the Bethe-Salpeter equation (on r2SCAN's bands) predicts that Sc2OSI2 (P2_1/m) has a S_1 exciton binding energy (BSE) of 0.398 eV, a splitting between the lowest singlet and the lowest bright exciton of 120 meV and an energy of the lowest singlet exciton relative to the lowest triplet of 38.7 meV.

As measured, VSe (P63/mmc) has a volume of 16.59 Å³/atom (diffraction). DFT (PBE) gives VSe (vanadium(II) selenide) (P6_3/mmc) (remark: not the ground state) a volume of 17.8 A^3/atom.

In the lab, Rb (Im-3m) shows a C44 of 1.71 GPa (cubic, single crystal, 170 K) and a plasma energy of 3.65 eV (from optical plasma edge, core polarisation neglected). AM05 predicts that Rb (elemental rubidium) (Im-3m) has an elastic modulus C44 of 2.09 GPa, a direction-averaged Drude plasma frequency of 3.739 eV and a ρ_0λ averaged over transport directions of 25.69 10⁻¹⁶ Ω m².

DFT (PBE) gives the (100) surface plane of CeN (cerium(III) nitride) (Fm-3m) a work function of 1.75 eV.

r2SCAN meta-GGA gives Sm4MgNi2B6 (R-3m) a ΔE_f of -0.48 eV per atom.

DFT (PBE) predicts that L11 PtCu (R-3m) (at 3 GPa) has a theoretical E_gap of 0.00 eV.

r2SCAN+rVV10 gives Na4TiS4 (Pnma) a volume of 22.5 A^3/atom.

PET-MAD-S 1.6 (machine-learned potential) gives Al4P3As (P-4m2) a volume of 21.1 A^3/atom.

DFT (PBEsol) gives TaNbP2 (P4/mmm) a lowest optical phonon frequency at Γ (imaginary shown as negative) of -125.6 cm^-1.

In the lab, Ca2Os3B5 (C2) shows a volume of 14.06 Å³/atom (diffraction). r2SCAN meta-GGA gives Ca2Os3B5 (C2) a volume of 14.0 A^3/atom.

Experimentally, Na2Te (Fm-3m) has a volume of 32.42 Å³/atom (diffraction). r2SCAN meta-GGA predicts that antifluorite disodium telluride has a volume of 32.3 A^3/atom.

VASP (PBEsol with hybrid band edges) predicts that CuI with 33% CuBr, doped with 10^16.5 cm⁻³ Li, grown at 350 °C with anion share 0.81 has a log₁₀ of the hole density in cm⁻³ of 18.67, an acceptor energy level of 0.179 eV and a log10 of the number of compensating elementary charges per cm³ of 18.63.